Computed values

Calculations on PtBaAs₂ (P2/m) with r2SCAN+rVV10 yield a distance to the convex hull of 22 meV atom⁻¹, a cohesive energy E_c of 4.59 eV/atom, a N(E_F) of 0.11 per eV per atom, a band value of the electronic specific heat coefficient of 1.04 mJ/(mol K²), a density of 8.01 g/cm³ and a ΔE_f with SOC of -0.956 eV/atom.

Calculations on Sn₄Ag₃Ca₂ (Fmmm) with r²SCAN yield a distance to the convex hull of 130 meV atom⁻¹, a cohesive energy E_c of 3.12 eV/atom, a N(E_F) of 0.39 per eV per atom, a band value of the electronic specific heat coefficient of 8.28 mJ/(mol K²), a density of 6.68 g/cm³ and a ΔE_f with SOC of -0.246 eV/atom.

Calculations on Ti4C2SeS (P-6m2) with r²SCAN yield a distance to the convex hull of 3 meV atom⁻¹, a cohesive energy E_c of 6.25 eV/atom, a N(E_F) of 0.25 per eV per atom, a band value of the electronic specific heat coefficient of 4.72 mJ/(mol K²) and a density of 5.24 g/cm³.

Calculations on Zr₂CaS₄ (Cmcm) with r²SCAN yield a distance to the convex hull of 66 meV atom⁻¹, a cohesive energy E_c of 5.58 eV/atom, a N(E_F) of 0.36 per eV per atom, a band value of the electronic specific heat coefficient of 5.88 mJ/(mol K²) and a density of 4.00 g/cm³.

With r²SCAN, we obtain for ScRhPdPt (Pmmm) a distance to the convex hull of 42 meV atom⁻¹, a cohesive energy E_c of 5.66 eV/atom, a N(E_F) of 1.01 per eV per atom, a band value of the electronic specific heat coefficient of 9.48 mJ/(mol K²), a density of 12.12 g/cm³ and a ΔE_f with SOC of -0.842 eV/atom.

Calculations on ordered LaMg₀.₅Zn₁.₅Al₂ (P4̄m2) with r²SCAN yield a distance to the convex hull of 36 meV atom⁻¹, a cohesive energy E_c of 3.26 eV/atom, a N(E_F) of 0.34 per eV per atom, a band value of the electronic specific heat coefficient of 3.95 mJ/(mol K²) and a density of 4.84 g/cm³.

With r²SCAN, we obtain for ScY₅ (Cmmm) a distance to the convex hull of 71 meV atom⁻¹, a cohesive energy E_c of 4.03 eV/atom, a N(E_F) of 1.13 per eV per atom, a band value of the electronic specific heat coefficient of 16.02 mJ/(mol K²) and a density of 4.21 g/cm³.

With r²SCAN, we obtain for Au₂AgCa (Cmcm) a distance to the convex hull of 61 meV atom⁻¹, a cohesive energy E_c of 3.46 eV/atom, a N(E_F) of 0.29 per eV per atom, a band value of the electronic specific heat coefficient of 2.76 mJ/(mol K²), a density of 11.11 g/cm³ and a ΔE_f with SOC of -0.498 eV/atom.

Calculations on GaRh₄La₂Si₃ (P4̄m2) with r²SCAN yield a distance to the convex hull of 37 meV atom⁻¹, a cohesive energy E_c of 5.69 eV/atom, a N(E_F) of 0.61 per eV per atom, a band value of the electronic specific heat coefficient of 14.4 mJ/(mol K²) and a density of 7.88 g/cm³.

With r2SCAN+rVV10, we obtain for SnAlSe (R3̄m) a distance to the convex hull of 169 meV atom⁻¹, a cohesive energy E_c of 3.69 eV/atom, a N(E_F) of 0.21 per eV per atom, a band value of the electronic specific heat coefficient of 1.47 mJ/(mol K²), a density of 4.43 g/cm³ and a ΔE_f with SOC of -0.385 eV/atom.

With r²SCAN, we obtain for V2CrIrN (P4/mmm) a distance to the convex hull of 102 meV atom⁻¹, a cohesive energy E_c of 5.63 eV/atom, a N(E_F) of 0.61 per eV per atom, a band value of the electronic specific heat coefficient of 7.20 mJ/(mol K²), a density of 10.16 g/cm³ and a ΔE_f with SOC of -0.684 eV/atom.

With r²SCAN, we obtain for Al₃W₄Y₂C₃ (C2/c) a distance to the convex hull of 0.0 meV atom⁻¹, a cohesive energy E_c of 6.50 eV/atom, a N(E_F) of 0.49 per eV per atom, a band value of the electronic specific heat coefficient of 13.8 mJ/(mol K²), a density of 9.53 g/cm³ and a ΔE_f with SOC of -0.347 eV/atom.

Calculations on Zr5Sb3 (Pnma) with r²SCAN yield a distance to the convex hull of 12 meV atom⁻¹, a cohesive energy E_c of 5.29 eV/atom, a N(E_F) of 0.58 per eV per atom, a band value of the electronic specific heat coefficient of 10.88 mJ/(mol K²), a density of 7.48 g/cm³ and a ΔE_f with SOC of -0.779 eV/atom. When Zr5Sb3 (P63/mcm) is measured, the Sommerfeld coefficient is 24.08 mJ/(mol K²) (down to 0.4 K, from the heat capacity, on a polycrystal).

With r²SCAN, we obtain for Zn₃Ta (Pm3̄m) a distance to the convex hull of 14 meV atom⁻¹, a cohesive energy E_c of 3.20 eV/atom, a N(E_F) of 0.29 per eV per atom, a band value of the electronic specific heat coefficient of 2.72 mJ/(mol K²), a density of 10.66 g/cm³ and a ΔE_f with SOC of -0.103 eV/atom.

With r2SCAN+rVV10, we obtain for RhSr₃Sb₃ (C2/m) a distance to the convex hull of 107 meV atom⁻¹, a cohesive energy E_c of 3.84 eV/atom, a N(E_F) of 0.44 per eV per atom, a band value of the electronic specific heat coefficient of 7.28 mJ/(mol K²), a density of 5.74 g/cm³ and a ΔE_f with SOC of -0.979 eV/atom.

With r²SCAN, we obtain for Pd₂Sc₇TeSe (Imm2) a distance to the convex hull of 25 meV atom⁻¹, a cohesive energy E_c of 4.67 eV/atom, a N(E_F) of 0.84 per eV per atom, a band value of the electronic specific heat coefficient of 21.8 mJ/(mol K²), a density of 5.13 g/cm³ and a ΔE_f with SOC of -0.921 eV/atom.

Calculations on W₃V₈Hf (P3m1) with r²SCAN yield a distance to the convex hull of 23 meV atom⁻¹, a cohesive energy E_c of 5.68 eV/atom, a N(E_F) of 0.52 per eV per atom, a band value of the electronic specific heat coefficient of 14.8 mJ/(mol K²), a density of 10.83 g/cm³ and a ΔE_f with SOC of -0.038 eV/atom.

Calculations on Ta₃Sc₂MgN₆ (C2/m) with r²SCAN yield a distance to the convex hull of 112 meV atom⁻¹, a cohesive energy E_c of 6.78 eV/atom, a N(E_F) of 0.26 per eV per atom, a band value of the electronic specific heat coefficient of 7.4 mJ/(mol K²), a density of 9.60 g/cm³ and a ΔE_f with SOC of -1.582 eV/atom.

Calculations on Cs₂PIBr₆ (Fm3̄m) with r2SCAN+rVV10 yield a distance to the convex hull of 86 meV atom⁻¹, a cohesive energy E_c of 2.50 eV/atom, a N(E_F) of 0.10 per eV per atom, a band value of the electronic specific heat coefficient of 2.4 mJ/(mol K²), a density of 4.16 g/cm³ and a ΔE_f with SOC of -0.957 eV/atom.

With r2SCAN+U, we obtain for Sr3YbMn2O8 (Amm2) a distance to the convex hull of 33 meV atom⁻¹, a N(E_F) of 0.36 per eV per atom, a band value of the electronic specific heat coefficient of 11.9 mJ/(mol K²), a density of 6.30 g/cm³ and a ΔE_f with SOC of -2.817 eV/atom.

With r²SCAN, we obtain for Sr2NiSn8 (P4/mmm) a distance to the convex hull of 115 meV atom⁻¹, a cohesive energy E_c of 3.37 eV/atom, a N(E_F) of 0.39 per eV per atom, a band value of the electronic specific heat coefficient of 10.2 mJ/(mol K²), a density of 6.84 g/cm³ and a ΔE_f with SOC of -0.252 eV/atom.

Calculations on Ni₁₂La (I4/mmm) with r²SCAN yield a distance to the convex hull of 59 meV atom⁻¹, a cohesive energy E_c of 4.65 eV/atom, a N(E_F) of 1.13 per eV per atom, a band value of the electronic specific heat coefficient of 34.4 mJ/(mol K²) and a density of 8.80 g/cm³.

Calculations on MnNiP4 (P2/m) with r²SCAN yield a distance to the convex hull of 15 meV atom⁻¹, a cohesive energy E_c of 3.99 eV/atom, a N(E_F) of 0.10 per eV per atom, a band value of the electronic specific heat coefficient of 1.44 mJ/(mol K²) and a density of 5.02 g/cm³.

With r²SCAN, we obtain for IrMnP (Pnma) a distance to the convex hull of 15 meV atom⁻¹, a cohesive energy E_c of 5.19 eV/atom, a N(E_F) of 0.41 per eV per atom, a band value of the electronic specific heat coefficient of 2.88 mJ/(mol K²), a density of 11.21 g/cm³ and a ΔE_f with SOC of -0.600 eV/atom.

With r²SCAN, we obtain for Sn₅Mg₇ (C2/m) a distance to the convex hull of 134 meV atom⁻¹, a cohesive energy E_c of 2.45 eV/atom, a N(E_F) of 0.28 per eV per atom, a band value of the electronic specific heat coefficient of 7.8 mJ/(mol K²), a density of 4.08 g/cm³ and a ΔE_f with SOC of -0.095 eV/atom.

Calculations on YSnGe (Cmcm) with r²SCAN yield a distance to the convex hull of 0.0 meV atom⁻¹, a cohesive energy E_c of 4.43 eV/atom, a N(E_F) of 0.40 per eV per atom, a band value of the electronic specific heat coefficient of 2.82 mJ/(mol K²), a density of 6.50 g/cm³ and a ΔE_f with SOC of -0.681 eV/atom.

Calculations on Bi₂AsSe (P2/c) with r2SCAN+rVV10 yield a distance to the convex hull of 100 meV atom⁻¹, a cohesive energy E_c of 2.82 eV/atom, a N(E_F) of 0.43 per eV per atom, a band value of the electronic specific heat coefficient of 4.00 mJ/(mol K²), a density of 8.68 g/cm³ and a ΔE_f with SOC of -0.073 eV/atom.

With r²SCAN, we obtain for GaNi₁₄Ge (P4/mmm) a distance to the convex hull of 29 meV atom⁻¹, a cohesive energy E_c of 4.59 eV/atom, a N(E_F) of 1.13 per eV per atom, a band value of the electronic specific heat coefficient of 42.7 mJ/(mol K²) and a density of 9.24 g/cm³.

With r²SCAN, we obtain for Al₈Fe₄Eu (I4/mmm) a distance to the convex hull of 0.0 meV atom⁻¹, a cohesive energy E_c of 4.13 eV/atom, a N(E_F) of 0.57 per eV per atom, a band value of the electronic specific heat coefficient of 17.6 mJ/(mol K²) and a density of 5.06 g/cm³.

Calculations on La4AuAl12 (Im-3m) with r²SCAN yield a distance to the convex hull of 93 meV atom⁻¹, a cohesive energy E_c of 4.12 eV/atom, a N(E_F) of 0.39 per eV per atom, a band value of the electronic specific heat coefficient of 15.8 mJ/(mol K²), a density of 4.97 g/cm³ and a ΔE_f with SOC of -0.463 eV/atom.

With r²SCAN, we obtain for Zr2CN (P4/mmm) a distance to the convex hull of 9 meV atom⁻¹, a cohesive energy E_c of 7.47 eV/atom, a N(E_F) of 0.24 per eV per atom, a band value of the electronic specific heat coefficient of 2.24 mJ/(mol K²) and a density of 6.89 g/cm³.

With r2SCAN+rVV10, we obtain for K4InNp3Se8 (R-3m) a distance to the convex hull of 35 meV atom⁻¹, a cohesive energy E_c of 4.27 eV/atom, a N(E_F) of 0.11 per eV per atom, a band value of the electronic specific heat coefficient of 4.2 mJ/(mol K²), a density of 5.65 g/cm³ and a ΔE_f with SOC of -1.522 eV/atom.